Computed values

GGA-PBEsol gives β-cristobalite SiO2 (space group I-42d) (at 8 GPa) a lowest optical phonon at the zone centre (negative if imaginary) of 215.4 cm⁻¹, a mean lattice thermal conductivity at 300 K of 27.67 W/(m K), a lattice thermal conductivity across the c axis at 300 K of 26.61 W/(m K), a lattice thermal conductivity along the c axis at 300 K of 29.78 W/(m K) and a mean lattice thermal conductivity at 300 K with a single isotope of each element of 27.79 W/(m K). In the lab, SiO2 (P3121) at ambient pressure shows a thermal conductivity of 6.2 W/(m K) (in the basal plane, 295 K, beam-offset frequency-domain thermoreflectance). In the lab, SiO2 (amorphous, fused quartz glass) at ambient pressure shows a thermal conductivity of 1.4 W/(m K). In the lab, SiO2 (quartz, P3121) at ambient pressure shows a thermal conductivity of 12.1 W/(m K) (single crystal, along c, 298 K).
r²SCAN gives Rb4Pb2Zr3O7 (space group P-1) a volume of 26 Å³/atom.